DFT results

1. Ag2 Co1 Cu1 (P4/mmm, no. 123): EAM (force field) lowest optical phonon at the zone centre (negative if imaginary) 92.29 cm⁻¹
2. Ac2 In1 O6 Tb1 (P2₁/c, no. 14): r2SCAN shifted to the HSE06 gap (remark: 4f levels left out) onset of direct absorption at 1 per μm 5.49 eV, computed onset above band gap 0.42 eV, onset of direct absorption at 10 per μm 6.17 eV, direct absorption at 589 nm 0.00 per μm, efficiency of an ideal solar cell 0.5 μm thick by direct absorption 0.0 %
3. ilmenite-type MgGeO3 (R-3), -3% uniaxial strain along [0001]: r²SCAN static permittivity 9.9; vs expt.: unstrained MgGeO3 (Pbca): static permittivity 6.8 (polycrystal, microwave dielectric measurement)
4. N1 Zr2 (I4₁/amd, no. 141): r²SCAN interband ε2 (0.5 eV) 33, interband ε2 (0.75 eV) 36, interband ε2 (1 eV) 34, interband ε2 (1.25 eV) 30, interband ε2 (1.5 eV) 28, interband ε2 (2 eV) 18
5. TcCl3 (R-3m): r2SCAN+rVV10 shifted to the HSE06 gap refractive index at long wavelengths 2.52, electronic permittivity 6.34, refractive index at 589 nm 3.02, birefringence at long wavelengths 0.174, onset of direct absorption at 1 per μm 1.71 eV
6. As1 Ba1 F1 Zn1 (P4/nmm, no. 129), point defect Pm_Ba: r2SCAN with HSE06 band edges (remark: further charges may be stable; 4f levels left out) transition level above valence band (+1/0) 0.99 eV, transition level below conduction band (+1/0) 0.01 eV
7. ordered ScRh₂In₀.₅Al₀.₅(0 0 1) surface (P4/mmm, no. 123), terminated by ScIn over 2 Rh: r²SCAN work function 3.92 eV
8. amorphous Cu39Zr33Si28: r²SCAN (remark: a learned potential made the glass) density 6.570 g/cm³, formation energy -0.386 eV/atom
9. Au (Im-3m), Be substituting for Au, 1 in 32: PET-OMat-S (machine-learned potential) substitution energy 0.18 eV
10. Ca1 La2 N1 Sn1 (P2/m, no. 10), point defect C_N, on 1 of 6 sublattice sites: r²SCAN lattice constant a 4.963 Å, lattice constant b 5.115 Å, lattice constant c 5.119 Å, mean distance from the doped site to its 6 nearest neighbours 2.539 Å, change in volume per atom 1.178 %
11. K₂VF₅·H₂O (C2/c, no. 15): HSE sizes of the largest moments within atomic spheres (V) 1.52 μB
12. Cu2 Ir1 (P3̄m1, no. 164): r²SCAN width of hyperbolic range 0.00 eV, mean interband ε2 from 800 to 2500 nm 34
13. Cu1 Ni1 Pd1 Se4 (Imma, no. 74): r²SCAN electrons per atom (filled shells, Cu 3d) 9.6, band centre from the Fermi level (filled shells, Cu 3d) -2.69 eV, electrons per atom (filled shells, Ni 3d) 8.6, band centre from the Fermi level (filled shells, Ni 3d) -2.72 eV, electrons per atom (filled shells, Pd 4d) 8.7, band centre from the Fermi level (filled shells, Pd 4d) -4.09 eV
14. CuHg2AlS4 (I-4), Hg on Cu's site: HSE (remark: further charges may be stable) transition level above valence band (+1/0) 1.33 eV, transition level below conduction band (+1/0) 0.00 eV
15. ordered TiIrCoGa₀.₅Al₀.₅ (P4̄m2, no. 115), point defect Mg_Ti (site 1 of 2), on 1 of 8 sublattice sites: r²SCAN lattice constant a 4.236 Å, lattice constant c 5.996 Å, mean distance from the doped site to its 8 nearest neighbours 2.647 Å, change in volume per atom -0.170 %
16. monolayer antimonene on Cu(111): r2SCAN+rVV10 unrelaxed work of separation 1.229 J/m², spacing 2.398 Å, work function of the contact 5.029 eV, change of vacuum level on adding the sheet -0.837 eV
17. Br4 Cs1 Nb1 O1 (C2, no. 5): r2SCAN+rVV10 mean Bader charge (Cs) 0.84 e, mean Bader charge (Nb) 2.42 e, mean Bader charge (O) -1.03 e, mean Bader charge (Br) -0.56 e
18. Cs2 I2 K1 Na1 O1 (Immm, no. 71), +2.4% biaxial strain in (001), no Poisson relaxation: r²SCAN lowest optical phonon at the zone centre (negative if imaginary) 23.62 cm⁻¹, mean electronic relative permittivity 2.902, long-wavelength refractive index (mean over directions) 1.704
19. Ba2 S3 (Cmc2₁, no. 36): WC volume 28.5 Å³/atom
20. ZrIrSi (P-62m): r²SCAN resistivity times mean free path along worst axis 30.6 ×10⁻¹⁶ Ω m²
21. tetragonal scheelite bismuth vanadate, point defect Zr_Bi, on 1 of 4 sublattice sites: PBEsol+SOC net spin moment of the cell 0.967 μB, largest spin moment on one atom 0.675 μB, largest orbital moment on one atom, in size 0.011 μB
22. Mn1 Pb1 Pd2 (Fm3̄m, no. 225), biaxial ε_∥ = +2.4%, (001) plane: LAK density of states within about 0.2 eV of the Fermi level 0.427 states/eV per atom, mean Fermi velocity 7.165 10⁵ m/s, spin polarisation near the Fermi level -11.18 %, largest spin moment on one atom 4.325 μB, mean in-plane stress, positive in tension 0.974 GPa
23. Se4 Sn1 V1 (C2/m, no. 12), sheet, number of layers: 1: rVV10 cleavage energy 0.43 J/m2
24. ordered AgIn₀.₅Ga₀.₅Te₂(1 1 0) surface (I4̄, no. 82), terminated by Te over AgIn, from the bulk band edges: HSE surface electron affinity 4.29 eV